Calculated properties

Sn<sub>2</sub>CaSb<sub>2</sub> [P-3m1, no. 164] by TPSS -> average volume per atom 32.2 Å^3/atom
FeCoSiO<sub>4</sub> [Cc, no. 9] by r2SCAN+U -> average volume per atom 11.6 Å^3/atom
InGa3Se2S2 [P3m1], -1.5% biaxial strain in the (0001) plane by MACE-MPA-0+D3(BJ) (machine-learned potential) -> average volume per atom 24.1 Å^3/atom
Ni2F5 [C2221] by r2SCAN+U -> average volume per atom 10.6 Å^3/atom
K<sub>4</sub>TeSe<sub>2</sub> [R-3m, no. 166] by r2SCAN+rVV10 -> average volume per atom 36.2 Å^3/atom
InScOCl<sub>2</sub> [Cmcm, no. 63] by r2SCAN+rVV10 -> average volume per atom 22.8 Å^3/atom
γ-AlTi [P4/mmm, no. 123] by GGA-PBEsol -> average volume per atom 15.8 Å^3/atom
PaPS [Pca21] by r²SCAN -> average volume per atom 23.4 Å^3/atom
InPd<sub>5</sub>Si [P4/mmm, no. 123] by r²SCAN -> average volume per atom 15.7 Å^3/atom
Ni<sub>2</sub>ThSi<sub>2</sub> [I4/mmm, no. 139] by GGA-PBEsol -> average volume per atom 15.5 Å^3/atom; vs experiment: volume = 15.87 Å³/atom (diffraction)
LaB<sub>2</sub>C<sub>2</sub> [P4/mbm, no. 127] by r2SCAN+rVV10 -> average volume per atom 11.6 Å^3/atom; vs experiment: volume = 11.55 Å³/atom (diffraction)
CaBrCl [Pnma, no. 62] by r2SCAN+rVV10 -> average volume per atom 24.1 Å^3/atom